Computed values

When SrAg$_{2}$SiTe$_{4}$ (I222, No. 23) is calculated with r²SCAN+rVV10, the ratio of bulk to shear moduli (K/G) is 2.61, the v$_{l}$ is 2.97 km/s, the shear sound velocity is 1.50 km/s, the average sound velocity is 1.68 km/s, the Debye temperature is 161 K and the minimum lattice thermal conductivity is 0.34 W/mK.
We ran r²SCAN+U on Be3Mn4Si3O12S (P-43n) and found that its ratio of bulk to shear moduli (K/G) is 2.55, its v$_{l}$ is 7.54 km/s, its shear sound velocity is 3.83 km/s, its average sound velocity is 4.29 km/s, its Debye temperature is 552 K and its minimum lattice thermal conductivity is 1.6 W/mK.
We ran r2SCAN on Nb$_{5}$Al$_{3}$B (P6$_{3}$/mcm, No. 193) (remark: metallic, and in good metals electrons carry most of the heat) and found that its ratio of bulk to shear moduli (K/G) is 1.47, its v$_{l}$ is 7.11 km/s, its shear sound velocity is 4.25 km/s, its average sound velocity is 4.71 km/s, its Debye temperature is 557 K and its minimum lattice thermal conductivity is 1.4 W/mK.
When Pd2PtSn4 (C2/m) is calculated with r2SCAN (remark: metallic, and in good metals electrons carry most of the heat), the ratio of bulk to shear moduli (K/G) is 3.10, the v$_{l}$ is 3.73 km/s, the shear sound velocity is 1.77 km/s, the average sound velocity is 1.99 km/s, the Debye temperature is 214 K and the minimum lattice thermal conductivity is 0.53 W/mK.
We ran r2SCAN on CuInHfSe$_{3}$ (P2$_{1}$/m, No. 11) and found that its ratio of bulk to shear moduli (K/G) is 2.28, its v$_{l}$ is 2.93 km/s, its shear sound velocity is 1.54 km/s, its average sound velocity is 1.73 km/s, its Debye temperature is 177 K and its minimum lattice thermal conductivity is 0.40 W/mK.
We ran r2SCAN on Ca3Pd3Ga8 (Immm) (remark: metallic, and in good metals electrons carry most of the heat) and found that its ratio of bulk to shear moduli (K/G) is 1.65, its v$_{l}$ is 4.65 km/s, its shear sound velocity is 2.69 km/s, its average sound velocity is 2.99 km/s, its Debye temperature is 336 K and its minimum lattice thermal conductivity is 0.80 W/mK.
When BaNiPtAl$_{5}$ (Imm2, No. 44) is calculated with r2SCAN (remark: metallic, and in good metals electrons carry most of the heat), the ratio of bulk to shear moduli (K/G) is 1.39, the v$_{l}$ is 5.09 km/s, the shear sound velocity is 3.08 km/s, the average sound velocity is 3.41 km/s, the Debye temperature is 379 K and the minimum lattice thermal conductivity is 0.87 W/mK.
We ran r²SCAN+rVV10 on GeTe (Pmmn) and found that its ratio of bulk to shear moduli (K/G) is 1.08, its v$_{l}$ is 3.59 km/s, its shear sound velocity is 2.32 km/s, its average sound velocity is 2.54 km/s, its Debye temperature is 253 K and its minimum lattice thermal conductivity is 0.51 W/mK. Experimentally, GeTe (R3m) has a longitudinal speed of sound of 3.3 km/s (polycrystal, resonant ultrasound spectroscopy) and a mean speed of sound of 2.19 km/s (polycrystal, 295 K, ultrasonic pulse-echo). Experimentally, GeTe (rhombohedral, R3m) has a transverse speed of sound of 1.959 km/s (ceramic, 300 K, ultrasonic flaw detector) and a Debye temperature of 215.3 K (ceramic, 300 K, from elastic constants, derived from ultrasonic sound velocities).
We ran r2SCAN on Ba$_{2}$WMoO$_{8}$ (I$\bar{4}$, No. 82) and found that its ratio of bulk to shear moduli (K/G) is 2.45, its v$_{l}$ is 4.18 km/s, its shear sound velocity is 2.15 km/s, its average sound velocity is 2.41 km/s, its Debye temperature is 280 K and its minimum lattice thermal conductivity is 0.72 W/mK.
When Sc3Cu2Ge4 (C2/m) is calculated with r2SCAN (remark: metallic, and in good metals electrons carry most of the heat), the ratio of bulk to shear moduli (K/G) is 1.85, the v$_{l}$ is 5.47 km/s, the shear sound velocity is 3.07 km/s, the average sound velocity is 3.41 km/s, the Debye temperature is 395 K and the minimum lattice thermal conductivity is 0.98 W/mK.
We ran r2SCAN on Y3CuGe3 (C2/m) (remark: metallic, and in good metals electrons carry most of the heat) and found that its ratio of bulk to shear moduli (K/G) is 1.48, its v$_{l}$ is 5.20 km/s, its shear sound velocity is 3.10 km/s, its average sound velocity is 3.43 km/s, its Debye temperature is 371 K and its minimum lattice thermal conductivity is 0.84 W/mK.
When AgPdTe$_{2}$ (Pmma, No. 51) is calculated with r2SCAN (remark: metallic, and in good metals electrons carry most of the heat), the ratio of bulk to shear moduli (K/G) is 4.65, the v$_{l}$ is 3.50 km/s, the shear sound velocity is 1.43 km/s, the average sound velocity is 1.62 km/s, the Debye temperature is 169 K and the minimum lattice thermal conductivity is 0.43 W/mK.
We ran r2SCAN on BaPt(PO$_{4}$)$_{2}$ (C2/m, No. 12) and found that its ratio of bulk to shear moduli (K/G) is 1.86, its v$_{l}$ is 4.92 km/s, its shear sound velocity is 2.75 km/s, its average sound velocity is 3.07 km/s, its Debye temperature is 383 K and its minimum lattice thermal conductivity is 1.0 W/mK.
When BaU$_{2}$Te$_{5}$ (I4/mcm, No. 140) is calculated with r²SCAN+rVV10, the ratio of bulk to shear moduli (K/G) is 1.83, the v$_{l}$ is 3.02 km/s, the shear sound velocity is 1.70 km/s, the average sound velocity is 1.89 km/s, the Debye temperature is 176 K and the minimum lattice thermal conductivity is 0.35 W/mK.
When Li$_{2}$Ga$_{2}$GeS$_{6}$ (Fdd2, No. 43) is calculated with r2SCAN, the ratio of bulk to shear moduli (K/G) is 1.81, the v$_{l}$ is 4.49 km/s, the shear sound velocity is 2.53 km/s, the average sound velocity is 2.81 km/s, the Debye temperature is 300 K and the minimum lattice thermal conductivity is 0.68 W/mK.
When Y$_{3}$ScMg (C2/m, No. 12) is calculated with r2SCAN (remark: metallic, and in good metals electrons carry most of the heat), the ratio of bulk to shear moduli (K/G) is 1.68, the v$_{l}$ is 4.53 km/s, the shear sound velocity is 2.61 km/s, the average sound velocity is 2.90 km/s, the Debye temperature is 278 K and the minimum lattice thermal conductivity is 0.56 W/mK.